| compound | space group | system | theory | remark | result | measured |
|---|---|---|---|---|---|---|
| Al2In3P4Sb | Cm | neutral In antisite on the Al site (next to 3 P and 1 Sb), 30-atom cell | HSE06 | - | computed maximum bandgap in the neighbourhood of the Fermi energy 1.080 eV; computed E_gap (HOMO-LUMO) 1.080 eV | - |
| WMoS4 | P-6m2 | Te substituting for S (next to 3 Mo), 1 in 16 | PBEsol | - | computed maximum bandgap in the neighbourhood of the Fermi energy 0.831 eV; computed E_gap (HOMO-LUMO) 0.831 eV | undoped WMoS4 (alloy, P63/mmc): band gap 1.4 eV (photoluminescence at ambient conditions) |
| AgCu2PS4 | Pmn21 | Hf substituting for Cu, 12.5% Hf | HSE06 | - | computed maximum bandgap in the neighbourhood of the Fermi energy 1.250 eV; computed E_gap (HOMO-LUMO) 0.000 eV | - |
| Zn2Cd4S3Te3 | P3m1 | - | HSE06 | - | computed maximum bandgap in the neighbourhood of the Fermi energy 0.992 eV; computed E_gap (HOMO-LUMO) 0.992 eV | - |
| SnGe2Si5 | I-42m | - | HSE06 | - | computed maximum bandgap in the neighbourhood of the Fermi energy 1.061 eV; computed E_gap (HOMO-LUMO) 1.061 eV | - |
| BiRaO2I | Cmcm | - | MN12-SX | - | computed maximum bandgap in the neighbourhood of the Fermi energy 3.930 eV; computed E_gap (HOMO-LUMO) 3.930 eV | - |
| KSb2Se4 | P-1 | Se-site S (site 1 of 4), 1 in 16 | vdW-DF-cx | - | computed maximum bandgap in the neighbourhood of the Fermi energy 0.950 eV; computed E_gap (HOMO-LUMO) 0.950 eV | - |
| ordered GaP0.5As0.5 | P1 | Ga-site Sn (site 3 of 4), under +2% of biaxial strain in the (010) plane ({110} on the underlying cubic axes), 1 in 16 | HSE06 | - | computed maximum bandgap in the neighbourhood of the Fermi energy 1.450 eV; computed E_gap (HOMO-LUMO) 0.000 eV | undoped GaP0.5As0.5 (alloy, F-43m): band gap 2.0 eV (300 K) |
| Bi6Ca4O13 | Amm2 | neutral missing O atom (site 1 of 5), 46-atom cell | vdW-DF-C09 | - | computed maximum bandgap in the neighbourhood of the Fermi energy 1.257 eV; computed E_gap (HOMO-LUMO) 1.257 eV | undoped Bi6Ca4O13 (Amm2): band gap 2.82 eV (powder, diffuse reflectance) |
| ilmenite-type ZnGeO3 | R-3 | - | B3LYP | - | computed maximum bandgap in the neighbourhood of the Fermi energy 4.414 eV; computed E_gap (HOMO-LUMO) 4.414 eV | - |
| AlGaIn2P4 | Pc | neutral missing Al atom, 32-atom cell | HSE06 | doubtful: a missing or small moment may come from starting with too little spin, or none | computed maximum bandgap in the neighbourhood of the Fermi energy 0.957 eV; computed E_gap (HOMO-LUMO) 0.000 eV; total magnetic moment per cell 0.000 μB; largest atomic spin magnetic moment 0.000 μB | undoped Al0.25Ga0.25In0.5P (alloy, F-43m): band gap 2.25 eV (disordered alloy, at direct-indirect crossover composition) |
| TiHfGe2O8 | Imm2 | - | r2SCAN | - | computed maximum bandgap in the neighbourhood of the Fermi energy 2.130 eV; computed E_gap (HOMO-LUMO) 2.130 eV | - |
| BaScAuSe3 | Cmcm | Pb substituting for Ba, 1 in 6 | HSE06 | - | computed maximum bandgap in the neighbourhood of the Fermi energy 1.532 eV; computed E_gap (HOMO-LUMO) 1.532 eV | - |
| SnCdP2 chalcopyrite | - | P-site Br, 1 in 16 | HSE06 | - | computed maximum bandgap in the neighbourhood of the Fermi energy 0.715 eV; computed E_gap (HOMO-LUMO) 0.715 eV | undoped SnCdP2 (chalcopyrite, I-42d): band gap 1.17 eV (direct, lowest interband transition A) |
| wurtzite-stannite ZnCu2SiSe4 | - | Cu-site Ni, 1 in 8 | DD-PBE0 | - | computed maximum bandgap in the neighbourhood of the Fermi energy 1.318 eV; computed E_gap (HOMO-LUMO) 1.318 eV; total magnetic moment per cell 1 μB; largest atomic spin magnetic moment 0.902 μB | undoped ZnCu2SiSe4 (orthorhombic, wurtzite-derived, Pmn21): band gap 2.2 eV |
| ordered W0.75Mo0.25Se2 | P-6m2 | Se-site Sb (site 4 of 4), 1 in 24 | HSE06+D3(BJ) | - | computed maximum bandgap in the neighbourhood of the Fermi energy 0.936 eV; computed E_gap (HOMO-LUMO) 0.000 eV | - |